Calculated properties

optB86b-vdW gives K2PbI2F2 (I4/mmm) a volume of 30.4 Å³ per atom.
r²SCAN+U gives the lanthanum copper cobalt oxide La2CuCoO6 (R-3) a volume of 11.7 Å³ per atom.
r2SCAN meta-GGA gives TaWRe (P4mm) a volume of 16.1 Å³ per atom.
r2SCAN meta-GGA gives antiperovskite Mg3SbN a volume of 16.4 Å³ per atom.
r2SCAN meta-GGA gives BaTiGe3O9 (P-6c2) a volume of 14.7 Å³ per atom.
r2SCAN meta-GGA gives the scandium hafnium vanadium silicide ScHfV2Si2 (I4mm) a volume of 16.3 Å³ per atom.
PW91 predicts that yuanjiangite (AuSn) (biaxial ε_∥ = -0.8%, (11-20) plane) has a volume of 23.8 Å³ per atom. Experimentally, unstrained AuSn (P63/mmc) has a volume of 22.35 Å³/atom (diffraction).
DFT (PBEsol) predicts that 2H-Ge (at 3 GPa) has a volume of 21.9 Å³ per atom. As measured, Ge (Fd-3m) at ambient pressure has a volume of 22.64 Å³/atom (298 K, diffraction).
r²SCAN+rVV10 gives the magnesium cadmium manganese telluride Mg2CdMnTe4 (Pnma) a volume of 33.5 Å³ per atom.
r²SCAN+rVV10 predicts that the lanthanum yttrium iridium iodide LaYIrI (P-3m1) has a volume of 29.6 Å³ per atom.
r²SCAN+rVV10 gives the rubidium copper tantalum sulfide Rb2CuTaS4 (Fddd) a volume of 27.3 Å³ per atom. When it is measured, the volume is 28.19 Å³/atom (diffraction).
LAK predicts that ordered In0.5Ga0.5P (P3m1) has a volume of 23.8 Å³ per atom.